Computed values

## RbZn4As3 (P4/mmm)
B1WC results
calculated bandgap energy: 0.77 eV
observed: band gap 0.58 eV (polycrystal, Arrhenius fit of intrinsic resistivity above 595 K)

## C2Cl16Si6 (P-1), under 1.5 GPa
r2SCAN+rVV10 results
calculated bandgap energy: 4.88 eV

## HfNb3C2N2 (Cm)
hybrid DFT (HSE06) results
calculated bandgap energy: 0.00 eV

## C14H12BBrN2O2 (C2/m)
r2SCAN+rVV10 results
calculated bandgap energy: 2.87 eV

## SrCa4Ag5 (P4/mmm), -0.5% biaxial strain in the (001) plane
HISS results
calculated bandgap energy: 0.00 eV

## NbRb2O3F (I4mm)
vdW-DF3-opt1 results
calculated bandgap energy: 1.64 eV

## MoV (Pm-3m), (110) slab, slab thickness = 12.9 Å
hybrid DFT (HSE06) results
calculated bandgap energy: 0.00 eV

## AuSbSe (Cm)
r2SCAN+rVV10 results
calculated bandgap energy: 0.00 eV

## Rb3Fe2Cl8 (C2/m)
hybrid DFT (HSE06) results
calculated bandgap energy: 0.05 eV

## cubic perovskite MoBaO3 (Pm-3m), (001) in-plane biaxial strain of +1.2%
hybrid DFT (HSE06) results
calculated bandgap energy: 0.00 eV

## SrAu2Ge2 (P4/nmm), (110) surface, 8.9 Å film
hybrid DFT (HSE06) results
calculated bandgap energy: 0.00 eV

## ZnMg2O3 (P4/nmm), [100] axis strained uniaxially by +3%
hybrid DFT (HSE06) results
calculated bandgap energy: 4.11 eV

## Ni5TiSb (P4/mmm)
SG4 results
calculated bandgap energy: 0.00 eV

## CdRbPO4 (P21/m)
DFT (r2SCAN) results
calculated bandgap energy: 3.74 eV

## V4Zn5 (I4/mmm)
DFT (r2SCAN) results
calculated bandgap energy: 0.00 eV

## C8H6CaO5 (P21/c)
hybrid DFT (HSE06) results
calculated bandgap energy: 4.83 eV

## Ag2FeCuAs2O8 (P-4)
hybrid DFT (HSE06) results
remark: doubtful: it relaxed to a cell whose proportions differ from the given one's by over 8%
calculated bandgap energy: 1.62 eV

## InSc2Na3Se6 (C2/m)
hybrid DFT (HSE06) results
calculated bandgap energy: 2.02 eV

## yttria (Y2O3) (R-3c)
WC results
calculated bandgap energy: 4.44 eV
observed: Y2O3 (Ia-3): band gap 5.6 eV (approximate)

## dipotassium ditelluride (KTe) (Pbam), (001) in-plane biaxial strain of -2.4%
LDA (VWN) results
calculated bandgap energy: 0.73 eV

## AgPt3Sr2As4 (P-4m2)
DFT (r2SCAN) results
calculated bandgap energy: 0.00 eV

## C9H6N12S4Zn4 (R3m)
hybrid DFT (HSE06) results
calculated bandgap energy: 4.87 eV

## Cs2NaCoC6N6 (Fm-3m), +3.6% biaxial strain in the (001) plane, other dimensions held
DD-r2SCANH results
calculated bandgap energy: 9.73 eV

## indium phosphide (InP), +2% biaxial (110) strain at constant perpendicular cell length
GLLB-SC results
calculated bandgap energy: 0.98 eV
observed: unstrained InP (zincblende, F-43m): band gap 1.34 eV (300 K)